When monoclinic CuLiRbAs (P21/m, no. 11) is calculated with DFT-r2SCAN, the mean electron effective mass is 0.35 electron masses.
We ran HSE06 + SOC on hexagonal GST-147 (P-3m1, no. 164) and found that its undoped Seebeck coefficient (600 K) is 50 μV/K and its undoped Seebeck coefficient (900 K) is 59 μV/K.
We ran DFT-HSE06 on trigonal CrMgNaCl6 (P-31c, no. 163) and found that its calculated least direct gap is 4.11 eV.
When triclinic Er2ZnS2O14Te2 (P-1, no. 2) is calculated with DFT-r2SCAN, the electron Frohlich coupling is 5.58, the hole Frohlich coupling is 7.85 and the mean longitudinal polar phonon is 54 meV.
When tetragonal LiBa4CuO10C2 (I-42m, no. 121) is calculated with DFT-r2SCAN, the powder d is 2.33 pm/V, the largest d with pump and harmonic polarised alike is 3.18 pm/V and the Miller ratio is 0.125 pm/V.
When tetragonal magnesium tin nitride (I-42d, no. 122) is calculated with DFT-r2SCAN, the hole mass (in the ab plane) is 1.5 m_e and the hole mass (along c) is 1.4 m_e.
When AlSbO3 (R3m) is calculated with a thermal average over PBEsol's bands (fitted to HSE06's, with spin-orbit coupling), the electrons' conductivity mass on HSE06's bands is 0.443 mₑ.
When rhombohedral Lu4Ca3O9 (R3, no. 146) is calculated with DFT-r2SCAN, the density is 6.96 g/cm³, the energy above competing phases is 96 meV/atom and the cohesive energy is 6.59 eV/atom.
We ran DFT-HSE06 on NiCrO3 (P-1) and found that its calculated band gap is 2.00 eV.
We ran r2SCAN+rVV10 on triclinic Sn2NpTlCl8 (P-1, no. 2) and found that its magnetisation is 0.13 T.
We ran r2SCAN + SOC on monoclinic SnCaBa2Se4 (P2/m, no. 10) and found that its undoped carriers of each sign (900 K) is 2.9e+15 per cm³.
When epsilon-iron monosilicide is calculated with vdW-DF-cx, the formation energy is -0.57 eV per atom. In the lab, FeSi (P213) shows a formation enthalpy of -18.8 kcal/mol, or -0.408 eV/atom (293 K, aluminium solution calorimetry).
We ran DFT (LDA) on Rb2LiYBr6 elpasolite (Fm-3m) and found that its calculated smallest direct gap is 3.862 eV.
We ran r2SCAN+U on monoclinic Mo2Fe2KO10H3 (C2/m, no. 12) and found that its hole mass (along a) is 6.8 m_e and its hole mass (along b) is 15 m_e.
When ZnIn2Se4 (100) grown on SiGe (110) is calculated with r2SCAN+rVV10, the work of separation is 1.12 J/m², the shortest distance across is 2.29 Å and the interface dipole is 0.46 eV.
We ran r2SCAN+rVV10 shifted to the HSE06 gap on Y3In3PaSe8 (R-3m) and found that its refractive index at 589 nm (across c) is 2.88 and its refractive index at 589 nm (along c) is 3.03.
We ran DFT-PBEsol on CrB-type scandium monosilicide and found that its resistivity at 300 K is 17.1 μΩ cm. In the lab, it shows a resistivity of 30 μΩ cm (293 K).
We ran r2SCAN + SOC on electrons in hexagonal Pb3La5P (P63/mcm, no. 193) (remark: The undoped crystal's own electrons and holes change the coefficient by 10 μV/K or more up to 10²⁰ per cm³ at 300 K, up to 10²¹ at 600 K and up to 10²¹ at 900 K, and the second set's often at heavier doping and lower temperature too. Those values hang on the gap, and on giving electrons and holes the same relaxation time. r2SCAN can close a real gap. HSE06 gives these bands no gap) and found that its Seebeck coefficient at 300 K (doping 1e+18 per cm³) is -45 μV/K, its Seebeck coefficient at 300 K (doping 1e+19 per cm³) is -54 μV/K, its Seebeck coefficient at 300 K (doping 1e+20 per cm³) is -111 μV/K and its Seebeck coefficient at 300 K (doping 1e+21 per cm³) is -46 μV/K.
When a (11-20) slab of hexagonal aluminum diboride (P6/mmm, no. 191) (9.0 Å film) is calculated with WC, the work function is 4.84 eV.
When a (102) slab of orthorhombic WNbAlMgN4 (Pbcm, no. 57) is calculated with DFT-r2SCAN, the surface energy is 2.57 J/m².
We ran r2SCAN and HSE06 on triclinic W2ZnCuO8 (P1, no. 1) (remark: signs depend on the cell's orientation) and found that its piezoelectric stress coefficient (e31) is -0.57 C/m², its piezoelectric stress coefficient (e32) is -0.02 C/m², its piezoelectric stress coefficient (e33) is -0.32 C/m², its piezoelectric stress coefficient (e34) is -0.37 C/m², its piezoelectric stress coefficient (e35) is -0.34 C/m² and its piezoelectric stress coefficient (e36) is -0.42 C/m².
When cubic molybdic oxide (I23, no. 197) (temperature: 900, bands: hse06, carriers: electrons, doping: 19) is calculated with AMSET without the carriers' screening of phonons (r2SCAN's bands fitted to HSE06's, with spin-orbit coupling), the Seebeck coefficient with 10¹⁹ electrons per cm³ at 900 K by AMSET is -388 μV/K, the peak power factor with electrons at 900 K by AMSET is 11.8 μW/(cm K²), the peak power factor with electrons at 900 K by AMSET along the best axis is 11.8 μW/(cm K²), the ratio of the best axis's peak power factor with electrons at 900 K by AMSET to the worst axis's at that doping is 1.0 and the peak figure of merit with electrons at 900 K for an assumed lattice is 0.48.
When SnS2 (0001) grown on SrV2O6 (100) is calculated with r2SCAN+rVV10, the work of separation is 0.120 J/m², the shortest distance across is 3.06 Å and the interface dipole is 0.0930 eV.
When Th5Os2Au2 (Cmce) is calculated with DFT-r2SCAN, the electrons per atom (filled shells, Au 5d) is 9.5 and the band centre from the Fermi level (filled shells, Au 5d) is -5.25 eV.
We ran DFT-r2SCAN on monoclinic GaCuMg2 (P21/m, no. 11) and found that its shear modulus is 34.3 GPa, its Young's modulus is 87.2 GPa, its Poisson ratio is 0.27, its density is 4.38 g/cm³, its hydrostatic bulk modulus is 62.2 GPa and its universal anisotropy index is 1.2.
We ran DFT-r2SCAN on Cu8Ga3 (C2/m) and found that its interband ε2 (0.5 eV) is 50, its interband ε2 (0.75 eV) is 23, its interband ε2 (1 eV) is 12, its interband ε2 (1.25 eV) is 7.6, its interband ε2 (1.5 eV) is 7.7 and its interband ε2 (2 eV) is 10.
When tetragonal Bi2LaLi4 (P42/mnm, no. 136) is calculated with DFT-r2SCAN, the states at Fermi level with spin-orbit coupling is 0.28 per eV per atom.
When monoclinic ZnCu2GeTe3S (Cm, no. 8) is calculated with r2SCAN+rVV10 (remark: without LO-TO splitting), the highest zone-center phonon frequency is 310 cm⁻¹.
We ran DFT-r2SCAN on tetragonal Sn2Ag2Y (I4/mmm, no. 139) and found that its interband ε2 (0.5 eV) is 29, its interband ε2 (0.75 eV) is 43, its interband ε2 (1 eV) is 40, its interband ε2 (1.25 eV) is 28, its interband ε2 (1.5 eV) is 22 and its interband ε2 (2 eV) is 17.
When spinel cobalt chromite is calculated with PBEsol+DMFT at 600 K, paramagnetic, the largest instantaneous local moment along one axis by DMFT is 3.06 μB, the paramagnet's largest lasting local moment along one axis by DMFT is 2.92 μB and the gap of the paramagnet by DMFT is 2.8 eV. Experiment gives it a band gap of 2.5 eV (single crystal, 10 K, optical conductivity onset from reflectivity).
When monoclinic EuPbI4 (P2/m, no. 10) is calculated with r2SCAN+rVV10, the nearest neighbours (Eu–I) is 3.24 Å and the nearest neighbours (Pb–I) is 3.24 Å.
We ran DFT-r2SCAN on half-Heusler BiRhZr and found that its mean phonon frequency (Zr) is 168 cm-1, its mean phonon frequency (Rh) is 159 cm-1 and its mean phonon frequency (Bi) is 111 cm-1.